Simulation summary

intermetallic Gd2Ni7 (R-3m, no. 166); DFT (r2SCAN); resistivity times mean free path along worst axis 22.7 ×10⁻¹⁶ Ω m²; spin polarisation of current -19 %
Sn(100) on ZrO2(−111) (baddeleyite structure); r2SCAN+rVV10 (remark: this method failed a lab check: a work of adhesion's change between two substrates); work of separation 0.66 J/m²; work of adhesion (at most twice the metal's surface energy) 0.66 J/m²; contact angle 84 degrees
Cu2ZnSnS4 (P-42m); r2SCAN shifted to the HSE06 gap; calculated onset above band gap 0.08 eV; onset of direct absorption at 10 per μm 2.04 eV; direct absorption at 589 nm 11 per μm; efficiency of an ideal solar cell 0.5 μm thick by direct absorption 28.4 %
intermetallic BaPd4In6 (I-42m, no. 121); DFT (r2SCAN); absorption of a small sphere in water (400 to 700 nm) 16 μm²/μm³; absorption of a small sphere in water (700 to 1350 nm) 4.6 μm²/μm³
Mg2TiO4 (magnesium titanium oxide) (P-3m1, no. 164), in the Mg2SiO4 lattice; DFT-PBEsol; lowest optical phonon at the zone centre (negative if imaginary) 95.76 cm⁻¹; mean electronic relative permittivity 3.516; long-wavelength refractive index (mean over directions) 1.875; birefringence (extraordinary less ordinary index) 0.060; vs lab value: unstrained Mg2TiO4 (cubic, Fd-3m): refractive index 1.959 (at 589 nm)
Tl3WO3F3 (R3, no. 146); r2SCAN shifted to the HSE06 gap; refractive index at 589 nm (across c) 2.12; refractive index at 589 nm (along c) 2.01
C32H24N2O2 (C2, no. 5); r2SCAN+rVV10; electrons per atom (filled shells, C 2p) 2.8; band centre from the valence band top (filled shells, C 2p) -4.74 eV; electrons per atom (filled shells, H 1s) 0.7; band centre from the valence band top (filled shells, H 1s) -5.69 eV; electrons per atom (filled shells, O 2p) 4.5; band centre from the valence band top (filled shells, O 2p) -3.83 eV
Yb4Bi3O12 (ytterbium bismuth oxide) (P1, no. 1); DFT (r2SCAN); magnetic moment 0.00 μB per atom
Mo2PdTe3Se3 (R3, no. 146); r2SCAN+rVV10; lowest optical phonon at the zone centre (negative if imaginary) -85.94 cm⁻¹
tetragonal BiCoO3 (P4mm, no. 99); hybrid DFT (HSE06); sizes of the largest moments within atomic spheres (Co) 2.80 μB; sizes of the largest moments within atomic spheres (O) 0.37 μB; vs lab value: ordered moment 3.24 μB (tetragonal perovskite, for Co, 5 K, neutron powder diffraction)
Cu3As (copper arsenide) (Pm-3m, no. 221); M11; calculated smallest direct gap 5.792 eV
intermetallic TmPdZn (P-62m, no. 189); DFT (r2SCAN); width of hyperbolic range 0.00 eV; mean interband ε2 from 800 to 2500 nm 51
Ba2Sb4SiS10 (P42/mbc); r2SCAN+rVV10; electrons per atom (filled shells, S 3p) 4.8; band centre from the valence band top (filled shells, S 3p) -2.39 eV
chalcopyrite AgGaSe2 (I-42d, no. 122); DFT (r2SCAN); field gradient Vzz (Se) -18.8 ×10²¹ V/m²; field gradient's asymmetry (Se) 0.79
BiTeI (P3m1, no. 156), r2SCAN+rVV10 optimized structure; G₀W₀@r2SCAN, plus r2SCAN's shift by spin-orbit coupling; calculated band gap 0.72 eV; vs lab value: band gap 0.38 eV (trigonal layered ambient-pressure phase)
intermetallic Ni3PtGa3Al (R3, no. 146); DFT (r2SCAN); states at the Fermi level 0.28 per eV per atom
intermetallic Ca2Mg12Al7 (P-3, no. 147); DFT (r2SCAN); shear modulus 27.2 GPa; Young's modulus 68.2 GPa; Poisson ratio 0.25; density 2.05 g/cm³; hydrostatic bulk modulus 43.9 GPa; universal anisotropy index 0.58
Rb2NaAl6F21 (rubidium sodium aluminum fluoride) (C2, no. 5); r2SCAN shifted to the HSE06 gap; refractive index at long wavelengths 1.36; electronic permittivity 1.85; refractive index at 589 nm 1.36; birefringence at long wavelengths 0.004; birefringence at 589 nm 0.004; Abbe number 140
intermetallic Ti2NbAu (P4/mmm, no. 123); DFT (r2SCAN); mean Bader basin volume (Ti) 11.2 Å³; mean Bader basin volume (Nb) 19.8 Å³; mean Bader basin volume (Au) 24.7 Å³
WO2F2 (Pmc21), Ru on W's site; r2SCAN+rVV10, against HSE06's band edges; defect's donor level, below the conduction-band bottom 2.47 eV; defect's acceptor level, above the valence-band top 2.13 eV
Mo3HfCN3 (P4mm, no. 99), in the Ti3HfCN3 lattice; DFT-PBEsol; density of states within about 0.2 eV of the Fermi level 0.535 states/eV per atom
VSi2O6 (Pbca, no. 61); r2SCAN+U; density 3.32 g/cm³
BaHg2(AsO4)2(011) slab (P-1, no. 2); DFT (r2SCAN); surface energy 0.35 J/m²
MgSiO3 (C2/m); DFT (r2SCAN); formation energy -2.82 eV per atom; vs lab value: Mg2Si2O6 (enstatite, Pbca): formation enthalpy -3089.4 kJ/mol, or -3.2019 eV/atom (298 K)